formula & space group & system & experimental value & method & remark & result \\
\hline
Ta2NbW & P4/mmm & - & - & DFT (r2SCAN) & - & formation energy from the elements -0.04 eV per atom \\
PdGeS3 & C2/m & holes & - & r²SCAN + SOC & The undoped crystal's own electrons and holes change the coefficient by 10 μV/K or more up to 10¹⁸ per cm³ at 900 K, and the second set's often at heavier doping and lower temperature too. Those values hang on the gap, and on giving electrons and holes the same relaxation time. r2SCAN usually makes a gap too narrow & highest power factor normalised by the relaxation time at 600 K 19 ×10¹⁰ W/(m K² s) \\
NASICON-type rubidium zirconium phosphate & - & - & - & DFT (r2SCAN) & - & Fröhlich α (holes) 5.79; mean longitudinal optical phonon energy 69 meV \\
CaZrTeO$_{6}$ & P$\bar{3}$1c, No. 163 & - & - & DFT (r2SCAN) & - & ω$_{LO}$,max 731 cm-1 \\
BaAl$_{2}$Si$_{3}$O$_{4}$N$_{4}$ & Cmc2$_{1}$, No. 36 & - & - & DFT (r2SCAN) & - & formation energy from the elements -2.31 eV per atom \\
amorphous ErYO$_{3}$/GaN insulator-semiconductor interface & - & - & - & r²SCAN with hybrid band edges & a learned potential made the glass; this method failed a lab check: barrier for electrons; 4f levels left out & conduction band offset E$_{c}$(ErYO$_{3}$) − E$_{c}$(GaN) 1.25 eV \\
glassy Ge$_{23}$Sb$_{11}$Te$_{66}$ & - & - & - & hybrid DFT (HSE06) & a learned potential made the glass & calculated E$_{g}$ (without band tails) 1.215 eV \\
olivine-type calcium orthogermanate & - & small hole polaron & - & DFT (r2SCAN) & - & energy gain of the trapped state over the delocalized state 0.78 eV; level position above the VBM 2.05 eV; distortion energy E$_{dist}$ 1.27 eV; hopping barrier 0.35 eV \\
Ba$_{2}$ZnIn$_{7}$ & P$\bar{4}$m2, No. 115 & - & - & DFT (r2SCAN) & - & imaginary dielectric function ε$_{2}$ (interband only) at 0.5 eV 42; imaginary dielectric function ε$_{2}$ (interband only) at 0.75 eV 24; imaginary dielectric function ε$_{2}$ (interband only) at 1 eV 23; imaginary dielectric function ε$_{2}$ (interband only) at 1.25 eV 23; imaginary dielectric function ε$_{2}$ (interband only) at 1.5 eV 28; imaginary dielectric function ε$_{2}$ (interband only) at 2 eV 25 \\
LiTlBi$_{2}$O$_{6}$ & R3, No. 146 & - & - & DFT (r2SCAN) & - & effective mass of electrons 0.74 m_0 \\
β-tellurium trioxide & - & - & band gap = 3.25 eV (VF3-type rhombohedral (phase I, beta-TeO3), powder) & hybrid DFT (HSE06) & - & calculated electronic band gap 2.92 eV \\
aragonite calcium carbonate & - & lithium dopant on a calcium site & - & r²SCAN with HSE06 band edges & further charges may be stable & zero-phonon line (ZPL) for electron capture at q = 0 4.50 eV; reorganization energy for electron capture by the q = 0 defect 1.28 eV; mean phonon energy ħω for electron capture at q = 0 77 meV; classical barrier for nonradiative electron capture in the 0 charge state 2.02 eV; vertical emission energy for radiative electron capture by the 0 state 3.22 eV; FWHM at room temperature of the luminescence from electron capture by a centre of charge 0 0.78 eV \\
Cu$_{3}$Ru$_{4}$O$_{12}$ & Im$\bar{3}$, No. 204 & - & - & DFT (r2SCAN) & - & logarithmic derivative of the magnetic moment with respect to volume 0.75; bulk modulus under hydrostatic loading 241 GPa \\
La2Ni2Pt5In & P4/mbm & - & - & DFT (r2SCAN) & - & lanthanum 5d density of states at the Fermi energy per eV per lanthanum atom 0.34; lanthanum 4f density of states at the Fermi energy per eV per lanthanum atom 0.062; nickel 3d density of states at the Fermi energy per eV per nickel atom 1.09; platinum 5d density of states at the Fermi energy per eV per platinum atom 0.46; indium 5s density of states at the Fermi energy per eV per indium atom 0.050; indium 5p density of states at the Fermi energy per eV per indium atom 0.56 \\
MgPt$_{7}$Ge$_{2}$ & I4/mmm, No. 139 & - & - & DFT (r2SCAN) & - & mean atomic volume 16.0 Å³/atom \\
La2Pt3AuSn4 & P-4m2 & - & - & DFT (r2SCAN) & - & wavelength at the reflectance minimum 430 nm; dip reflectance 39 % \\
MgSb4Se7 & C2/m & - & - & r²SCAN+rVV10 & - & b-axis hole effective mass 0.27 m_0; hole eff. mass (3° from a) 0.62 m_0; hole effective mass at 3° from the normal to the ab plane 0.80 m_0 \\
ScFeRh2Sb2 & Pmn21 & - & - & DFT (r2SCAN) & - & magnetisation μ$_{0M}$ 0.30 T; spin polarisation at the Fermi level 76 % \\
CoPt$_{4}$ & I4/mmm, No. 139 & - & - & MACE-MPA-0 (machine-learned potential) & - & lowest ω$_{opt}$(Γ) (< 0 if imaginary) 65.95 cm-1 \\
Rb$_{2}$Be$_{3}$S$_{4}$ & Ibam, No. 72 & - & - & DFT (r2SCAN) & - & calculated electronic band gap 3.82 eV \\
Ta$_{2}$MoNi & P4/mmm, No. 123 & - & - & hybrid DFT (HSE06) & - & mean atomic volume 15.4 Å³/atom \\
SmMn2Sn2 & I4/mmm & on the lattice of SmMn2Ge2 & - & DFT-PBEsol & - & nearest-neighbor distance averaged over all atoms 2.554 Å; average Sn-site bond length (5 nearest neighbors) 2.459 Å \\
Pr$_{2}$Os$_{3}$ & Immm, No. 71 & - & - & r²SCAN+rVV10 & 4f levels left out & calculated electronic band gap 0.00 eV \\
YHf$_{3}$Ru$_{4}$ & R$\bar{3}$m, No. 166 & - & - & DFT (r2SCAN) & - & number of 4d electrons per yttrium atom in filled states 2.2; yttrium 4d band centre (filled states only, Fermi level at zero) -2.47 eV; number of 5d electrons per hafnium atom in filled states 2.8; hafnium 5d band centre (filled states only, Fermi level at zero) -2.62 eV; number of 4d electrons per ruthenium atom in filled states 7.4; ruthenium 4d band centre (filled states only, Fermi level at zero) -2.32 eV \\